DFT results

CuGeP3Si [Cm, No. 8] was studied in DFT-HSE06, where its computed band-gap energy equals 0.38 eV.
Al2In2N3P [Cm, No. 8] (+1.5% uniaxial strain parallel to [001]) was studied in AM05, where its computed band-gap energy equals 0.00 eV.
AcIO5 [C2/c, No. 15] was studied in DFT-HSE06, where its computed band-gap energy equals 3.15 eV.
Al5As4InP2 [P3m1, No. 156] (+1% uniaxial strain parallel to [1-100]) was studied in GW (G₀W₀@PBE), where its computed band-gap energy equals 1.34 eV.
As4CoH10O16 [P-1, No. 2] was studied in DFT-HSE06, where its computed band-gap energy equals 4.25 eV.
Within DFT-HSE06, the strontium palladium phosphide SrPd2P2 [I4/mmm, No. 139] is found to have a computed band-gap energy of 0.00 eV. Experimentally, it has a band gap of 0 eV (ThCr2Si2 type, a metal, no gap).
Within DFT-HSE06, the hafnium titanium carbide Hf2TiC3 [Pnma, No. 62] is found to have a computed band-gap energy of 0.00 eV.
Within DFT-r2SCAN, the cadmium neptunium fluoride CdNpF6 [R-3, No. 148] is found to have a computed band-gap energy of 2.06 eV.
MnCr2AsO8 [Cmmm] was studied in DFT-HSE06, where its computed band-gap energy equals 0.00 eV.
Ag3O14P2Sb3 [P21/c, No. 14] was studied in DFT-HSE06, where its computed band-gap energy equals 2.37 eV.
the manganese indium gallium oxide MnInGaO4 [Imma, No. 74] was studied in DFT-HSE06, where its computed band-gap energy equals 1.44 eV.
Within DFT-HSE06, BaCaMn2Cl8 [P-3] is found to have a computed band-gap energy of 5.45 eV.
Within PBEsol+DMFT, the iron aluminum germanide Fe14AlGe [Cmmm, No. 65] is found to have a computed band-gap energy of 0.00 eV.
C4H8CoO7 [P-1] was studied in DFT-HSE06, where its computed band-gap energy equals 3.59 eV.
ScMo5 [Cmmm] was studied in DFT-HSE06, where its computed band-gap energy equals 0.00 eV.
Within DFT-r2SCAN, TiAs2 (titanium diarsenide) [C2/m, No. 12] is found to have a computed band-gap energy of 0.00 eV.
Within DFT-HSE06, CaNb2O4 [Pbcm] is found to have a computed band-gap energy of 2.09 eV.
Within DFT-HSE06, ordered Hg0.5Zn0.25Cd0.25S [Pm, No. 6] (superlattice period 2 + 2) is found to have a computed band-gap energy of 1.35 eV.
Within HISS+SOC, Pb4S13Sb6 [P1, No. 1] (under 0.5 GPa pressure) is found to have a computed band-gap energy of 1.68 eV.
intermetallic ScMg2Rh [P4mm, No. 99] was studied in DFT-r2SCAN, where its computed band-gap energy equals 0.00 eV.
the calcium tin oxide Ca7Sn3O2 [Cmmm, No. 65] was studied in DFT-HSE06, where its computed band-gap energy equals 0.00 eV.
C2HAg2ClN2S2 [P21/c, No. 14] was studied in r2SCAN+rVV10, where its computed band-gap energy equals 2.37 eV.
Within DFT-HSE06, AgC5Cs2N5S5Zn [Pmn21, No. 31] is found to have a computed band-gap energy of 4.17 eV.
ordered In0.5Ga0.5N [R3m, No. 160] was studied in HSE06@PBE, where its computed band-gap energy equals 1.15 eV. When In0.5Ga0.5N (alloy, wurtzite, P63mc) is measured, the band gap is 1.75 eV (film, 295 K, optical absorption).
TaCo2P2 [P-3m1] (on the lattice of ZrCo2P2) was studied in DFT-HSE06, where its computed band-gap energy equals 0.00 eV.
Within DFT-HSE06, PbIn2SnCl6 [R3] is found to have a computed band-gap energy of 3.45 eV.
Sr6Al2O [Fm-3m] was studied in DFT-HSE06, where its computed band-gap energy equals 0.00 eV.
Within r2SCAN+rVV10, the cesium cobalt oxide Cs3CoO2 [Pnma, No. 62] is found to have a computed band-gap energy of 1.35 eV.
ordered Hf0.5Ti0.5O2 [I41md, No. 109] was studied in TPSSh, where its computed band-gap energy equals 3.38 eV. Experiment gives Hf0.5Ti0.5O2 (orthorhombic, Pbcn) an optical gap of 3.42 eV (film, annealed, indirect allowed transition, XPS Hf:Ti 0.38:0.62, optical absorption).
Within DFT-HSE06, tetragonal magnesium orthotitanate is found to have a computed band-gap energy of 5.18 eV.
Within DFT-HSE06, Mg4Pt3AuGa2 [C2] (+3% biaxial strain in the (001) plane, other dimensions held) is found to have a computed band-gap energy of 0.00 eV.
the potassium lithium vanadium selenide K2LiVSe4 [Fddd, No. 70] was studied in DFT-HSE06, where its computed band-gap energy equals 2.02 eV.